First-principles data

tetragonal Br2 I2 La1 O4 Y3 [I4mm] was studied in r2SCAN+D3(BJ), where its calculated band gap equals 3.97 eV.
monoclinic Li2ZrO3 [C2/c] was studied in PBE0, where its calculated band gap equals 6.35 eV. When Li2ZrO3 (C2/c) is measured, the smallest direct gap is 5.5 eV (powder, UV-vis diffuse reflectance).
triclinic Au1 H3 Na1 [P-1] was studied in r2SCAN+rVV10, where its calculated band gap equals 2.10 eV.
Cs2CoRhS4 [Fddd] was studied in DFT-HSE06, where its calculated band gap equals 0.91 eV.
triclinic Cl1 Cs1 Fe3 K2 O14 P4 [P-1] was studied in r2SCAN+U, where its calculated band gap equals 3.22 eV.
Within DFT-r2SCAN, monoclinic In21 Pd10 Th4 [C2/m] is found to have a calculated band gap of 0.00 eV.
tetragonal Ga2 S3 [P4<sub>2</sub>nm] was studied in HSEsol, where its calculated band gap equals 3.33 eV. Measurements on Ga2 S3 (Cc) find a band gap of 3.2 eV.
Within PBE0, ScGaAl2O6 [P-3m1] (on the lattice of ScInAl2O6) is found to have a calculated band gap of 5.22 eV.
Within DFT-HSE06, rhombohedral Cr3 Mg1 S8 V1 [R3m] is found to have a calculated band gap of 0.81 eV.
tetragonal Al1 B1 Co1 [P4/nmm] was studied in DFT-r2SCAN, where its calculated band gap equals 0.00 eV.
Within DFT-r2SCAN, MnGeN2 [I-42d] is found to have a calculated band gap of 1.47 eV. In experiments on MnGeN2 (Pna21), the band gap is 2.5 eV (powder, diffuse reflectance).
monoclinic Ba2 Ca1 Sn1 Te4 [P2/m] was studied in DFT-HSE06, where its calculated band gap equals 2.12 eV.
orthorhombic Bi1 Br1 Se1 [Pnma] was studied in DFT-HSE06, where its calculated band gap equals 2.25 eV. Experiment gives Bi1 Br1 Se1 (Pnma) an optical gap of 1.5 eV (light polarised E parallel to c).
triclinic Al7 In24 N32 Sb1 [P1] was studied in HSEsol, where its calculated band gap equals 0.81 eV.
tetragonal Cd2 Cu1 Ga1 Se4 [I-42m] was studied in DFT-HSE06, where its calculated band gap equals 1.32 eV.
rhombohedral Bi2 O3 [R-3c] was studied in DFT-HSE06, where its calculated band gap equals 3.26 eV. In the lab, Bi2 O3 (phase not stated) shows a band gap of 2.8 eV (300 K, direct).
Ca2TaVO6 [P-1] was studied in DFT-HSE06, where its calculated band gap equals 2.72 eV.
tetragonal Cd1 Cr2 O8 Y1 [I-4m2] was studied in DFT-HSE06, where its calculated band gap equals 1.47 eV.
tetragonal Al1 Ga2 N3 [I-4m2] (-0.75% biaxial strain in the (110) plane) was studied in DFT-PBEsol, where its calculated band gap equals 2.41 eV. When Al1 Ga2 N3 (alloy, P63mc) is measured, the band gap is 4.09 eV (film, photoluminescence peak).
Within HSEsol, orthorhombic Fe5 Ni1 Pt4 [Pmmm] is found to have a calculated band gap of 0.00 eV.
orthorhombic C<sub>12</sub>H<sub>12</sub>N<sub>4</sub>NiO<sub>4</sub> [Fddd] was studied in DFT-HSE06, where its calculated band gap equals 3.66 eV.
Within DFT-HSE06, Cs3La3PuO8 [R-3m] is found to have a calculated band gap of 3.08 eV.
triclinic S3 Se1 Sn4 [P1] was studied in DFT-HSE06, where its calculated band gap equals 1.28 eV. When SnS0.75Se0.25 (alloy, orthorhombic, Pnma) is measured, the smallest direct gap is 1.2 eV (film, UV-Vis transmission).
Cs2Pb2(CO3)TeF2 [P-6m2] was studied in DFT-r2SCAN, where its calculated band gap equals 1.68 eV.
Zr5As2Te4 [R-3m] was studied in DFT-HSE06, where its calculated band gap equals 0.00 eV.
monoclinic Cu1 Y2 Zn2 [C2/m] was studied in DFT (LDA), where its calculated band gap equals 0.00 eV.
InIrO [P-4m2] was studied in DFT-r2SCAN, where its calculated band gap equals 0.00 eV.
Within DFT-HSE06, tetragonal Cr1 N3 Ti2 [I4/mmm] (-1.5% biaxial strain in the (001) plane) is found to have a calculated band gap of 0.00 eV.
rhombohedral Al5 W1 [R32] (+2% biaxial strain in the (10-10) plane) was studied in DFT-HSE06, where its calculated band gap equals 0.00 eV.
A random solid solution of Hf<sub>x</sub>Zr<sub>1−x</sub>SiO<sub>4</sub> (x = 0.5) [I4<sub>1</sub>/amd] was studied in DFT-HSE06, where its calculated band gap equals 6.65 eV.
orthorhombic Br4 Cl1 Tl5 [Immm] was studied in DFT-HSE06, where its calculated band gap equals 2.75 eV.
NdPmO2Se [P3m1] was studied in DFT-HSE06 (remark: 4f levels left out), where its calculated band gap equals 3.13 eV.